When SrMnSi2O6 in C2/c, no. 15 is calculated with r2SCAN+U, the nearest neighbours (Si–O) is 1.59 Å, the nearest neighbours (Mn–O) is 2.16 Å and the nearest neighbours (Sr–O) is 2.51 Å. When the Ca-Zn-Ga compound Ca3ZnGa2 in Cmmm, no. 65 is calculated with r²SCAN, the volume is 24.3 Å³/atom. In the lab, KOH(H2O) (phase not stated) shows a formation enthalpy of -179.6 kcal/mol, or -1.298 eV/atom (298 K). We ran r²SCAN on KOH·H2O in P2_1/c, no. 14 and found that its formation energy is -1.30 eV/atom. Experimentally, GaAl3N4 (alloy, P63mc) has a band gap of 5.2 eV (film, doped, 295 K, photoluminescence). We ran GW (G₀W₀@HSE06) on GaAl3N4 in R3m and found that its theoretical band gap is 4.52 eV. We ran GGA-PBEsol on the Hf-Ag-Zn compound HfAg2Zn in Fm-3m, no. 225 and found that its lowest optical phonon at the zone centre (negative if imaginary) is 117.6 cm⁻¹, its electron-phonon coupling constant λ is 0.591 and its electrons' mean free path at 300 K is 5.217 nm. When BeLi2Cl4 (beryllium lithium chloride) in I-42m, no. 121 (in the BeLi2Br4 lattice) is calculated with r²SCAN, the lowest optical phonon at the zone centre (negative if imaginary) is 72.83 cm⁻¹, the mean electronic relative permittivity is 2.216, the long-wavelength refractive index (mean over directions) is 1.488 and the birefringence (extraordinary less ordinary index) is 0.015. We ran r2SCAN + spin-orbit coupling on n-type carriers in SrSiP2 in I-42d, no. 122 and found that its Seebeck coefficient at 600 K (doping 1e+18 per cm³) is -659 μV/K, its Seebeck coefficient at 600 K (doping 1e+19 per cm³) is -464 μV/K, its Seebeck coefficient at 600 K (doping 1e+20 per cm³) is -287 μV/K and its Seebeck coefficient at 600 K (doping 1e+21 per cm³) is -133 μV/K. We ran r²SCAN on MnPdAl2 in P4/mmm and found that its reflectance (450 nm) is 43 %, its reflectance (550 nm) is 40 %, its reflectance (633 nm) is 38 % and its reflectance (650 nm) is 41 %. When a Mo vacancy in double perovskite Ba2ZnMoO6 is calculated with r2SCAN with HSE06 band edges, the unpaired electrons (charge +4) is 0.00, the unpaired electrons (charge +3) is 1, the unpaired electrons (charge +1) is 1 and the unpaired electrons (charge -1) is 1. When RbFeNpN3 (rubidium iron neptunium nitride) in P-1, no. 2 is calculated with r2SCAN shifted to the HSE06 gap, the refractive index at long wavelengths is 2.77, the electronic permittivity is 7.68, the refractive index at 589 nm is 3.13, the birefringence at long wavelengths is 1.324, the birefringence at 589 nm is 2.972 and the onset of direct absorption at 1 per μm is 1.68 eV. When SnMoO4 (tin molybdenum oxide) in I4_1md, no. 109 (300 K) is calculated with r²SCAN, the lattice thermal conductivity (a) is 25 W/(m K), the lattice thermal conductivity (b) is 25 W/(m K) and the lattice thermal conductivity (c) is 31 W/(m K). When Ba3LaRhO6 (barium lanthanum rhodium oxide) in R-3c, no. 167 is calculated with r²SCAN, the electron Frohlich coupling is 3.72, the electron polaron binding is 182 meV, the electron polaron mass is 4.6 m_e, the hole Frohlich coupling is 5.35, the hole polaron binding is 269 meV and the mean longitudinal polar phonon is 47 meV. When MgVO3 (magnesium vanadium oxide) in Cmcm, no. 63 (-1% biaxial strain parallel to (010)) is calculated with LDA+U, the hole mass (harmonic mean over directions) is 6.456 m_e and the largest spin moment on one atom is 1.048 μB. When GaAlSe3 (gallium aluminum selenide) in Cmc2_1, no. 36 is calculated with r2SCAN+rVV10, the elastic constant (C44) is 5.2 GPa, the elastic constant (C55) is 36.7 GPa and the elastic constant (C66) is 15.6 GPa. When the Mg0.8125Zn0.1875S/GaP0.375As0.625 interface, coherently strained to (110)-oriented GaP0.375As0.625 is calculated with HSE06 + spin-orbit coupling (remark: this method failed a lab check: barrier for electrons), the electron barrier from the first layer into the second is -0.117 eV. When RhIrP6 in C2/m is calculated with r²SCAN, the bulk modulus is 172 GPa. When the Pd-Fe-Co-Ag compound Pd6FeCoAg4 in I4/mmm, no. 139 is calculated with WC (remark: not the ground state), the density of states within about 0.4 eV of the Fermi level is 0.691 states/eV per atom, the spin polarisation near the Fermi level is -43.20 % and the largest spin moment on one atom is 3.160 μB. We ran r2SCAN+U on Hg3MoSe2F6 in P-1, no. 2 (remark: Some of its fitted couplings may be false, so none of these values can be relied on) and found that its Curie Weiss temperature is 0.34 K. We ran SevenNet-0 (machine-learned potential) on CoNiAuCuN in Pmmm, no. 47 and found that its volume is 11.6 Å³/atom. When MgAg2GeS4 in I-4, no. 82 (in the MgAg2SnS4 lattice) is calculated with HSE, the theoretical band gap is 2.32 eV. We ran HSE06 + spin-orbit coupling on Sr2Sn(Se4)(OH)6·6H2O in P-1, no. 2 and found that its undoped conductivity over relaxation time (best conducting, 900 K) is 0.0046 ×10¹⁸ per Ω m s, its undoped conductivity over relaxation time (second, 900 K) is 0.0012 ×10¹⁸ per Ω m s and its undoped conductivity over relaxation time (third, 900 K) is 8.8e-06 ×10¹⁸ per Ω m s. We ran r²SCAN on Ge15Si in Fmm2, no. 42 and found that its lattice constant a is 8.004 Å, its lattice constant b is 8.006 Å and its lattice constant c is 22.61 Å. We ran r2SCAN+D4 on Pt2Ag5H4 (platinum silver hydride) in Cmmm, no. 65 and found that its magnetic moment is 0.00 μB/atom. When Ba3ZnRu2O9 (barium zinc ruthenium oxide) in P-3m1, no. 164 (300 K) is calculated with r²SCAN, the lattice thermal conductivity (a) is 4.4 W/(m K), the lattice thermal conductivity (b) is 4.4 W/(m K) and the lattice thermal conductivity (c) is 4.0 W/(m K).